r2SCAN+U run on Na2AgCrCl6 (P2_1/c) finished: magnetic polarization J = 0.16 T
r2SCAN+rVV10 run on CaUBr6 (C2/c) finished: magnetic polarization J = 0.082 T
r2SCAN+rVV10 run on YZrBi (P4/nmm) finished: magnetic polarization J = 0.075 T, electron spin polarisation at ε_F = -27 %
DFT-r2SCAN run on La4NiIr (C2/m) finished: magnetic polarization J = 0.044 T, electron spin polarisation at ε_F = 1 %
DFT-r2SCAN run on Mo2Fe3Si (P6_3/mmc) finished: magnetic polarization J = 1.13 T, electron spin polarisation at ε_F = 9 %
DFT-r2SCAN run on CoPt3 (Pm-3m) finished: magnetic polarization J = 0.62 T, electron spin polarisation at ε_F = -8 % [measured: saturation magnetisation 0.377 T]
r2SCAN+U run on 3R-CuFeO2 finished: magnetic polarization J = 0.00 T, energy change from FM to the most stable non-FM ordering = -10 meV per magnetic atom [measured: saturation moment per atom 1.25 μB (delafossite, rhombohedral, powder, in a saturating field, 8 K, pulsed-field magnetization)]
r2SCAN+rVV10 run on Rb4Pu3ZrSe8 (R-3m) finished: magnetic polarization J = 0.38 T, electron spin polarisation at ε_F = 100 %